DFT results

Calculations on SrAg4Cd2 (space group I4/mmm, #139) with r2SCAN meta-GGA yield a formation energy per atom of -0.20 eV per atom.
With r2SCAN meta-GGA, we obtain for NaBrCl4 (space group I4/mcm, #140) a formation energy per atom of -0.69 eV per atom.
With r2SCAN+rVV10, we obtain for PtTeBr (space group P4_2/mmc, #131) a formation energy per atom of -0.43 eV per atom.
Calculations on zinc-blende ZnSe (space group F-43m) with r2SCAN meta-GGA yield a formation energy per atom of -0.85 eV per atom. Experimentally, it has a formation enthalpy of -163 kJ/mol (stilleite).
Calculations on Cs2BeSiS4 (space group C2, #5) with r2SCAN+rVV10 yield a formation energy per atom of -1.34 eV per atom.
Calculations on ScGaSeS2 (space group Pmn2_1, #31) with r2SCAN meta-GGA yield a formation energy per atom of -1.46 eV per atom.
With DFT (PBEsol), we obtain for WSnS2Te2 (space group Imm2, #44) a formation energy per atom of -0.27 eV per atom.
Calculations on GdU2O5F (space group Imm2, #44) with HSE06 hybrid DFT yield a formation energy per atom of -3.82 eV per atom.
Calculations on B2 HfRu (space group Pm-3m) with optB88-vdW yield a formation energy per atom of -0.86 eV per atom. Experimentally, HfRu (Pm-3m) has a formation enthalpy of -183.6 kJ/mol (calorimetry).
Calculations on BaInSn (space group P-6m2) with r2SCAN meta-GGA yield a formation energy per atom of -0.69 eV per atom.
With r2SCAN+U, we obtain for Mn5Ti7O16 (space group P-1, #2) a formation energy per atom of -2.79 eV per atom.
Calculations on MnFeSb2 (space group P-3m1, #164) with DFT (PBE) yield a formation energy per atom of 0.01 eV per atom.
Calculations on NaReN2 (space group P-6m2, #187) with r2SCAN meta-GGA yield a formation energy per atom of -0.48 eV per atom.
Calculations on NaBiW2O8 (space group P-1, #2) with HSE06 hybrid DFT yield a formation energy per atom of -1.97 eV per atom.
Calculations on InAuPdSn (space group P3m1) with DFT (PBE) yield a formation energy per atom of -0.35 eV per atom.
With r2SCAN meta-GGA, we obtain for EuPtBi (space group P6_3/mmc, #194) a formation energy per atom of -0.85 eV per atom.
Calculations on TiPd2 (space group I4/mmm) with DFT (PBEsol) yield a formation energy per atom of -0.64 eV per atom.
Calculations on LuCuS2 (space group P3m1, #156) with HSEsol yield a formation energy per atom of -1.58 eV per atom.
Calculations on Ru3Ni (space group P-6m2) with DFT (PBEsol) yield a formation energy per atom of 0.07 eV per atom.
Calculations on Ca3IrC4 (space group C2/m, #12) (no spin) with r2SCAN meta-GGA yield a formation energy per atom of -0.29 eV per atom.
Calculations on BaAlGe (space group P-6m2) with r2SCAN meta-GGA yield a formation energy per atom of -0.57 eV per atom.
Calculations on Sr3Ga3Si2AsO14 (space group P321, #150) with DFT (PBEsol) yield a formation energy per atom of -2.51 eV per atom.
Calculations on Ti5Ni4In (space group P4/m, #83) with r2SCAN meta-GGA yield a formation energy per atom of -0.36 eV per atom.
Calculations on BaNpN2 (space group P63/mmc) with r2SCAN meta-GGA yield a formation energy per atom of -1.26 eV per atom.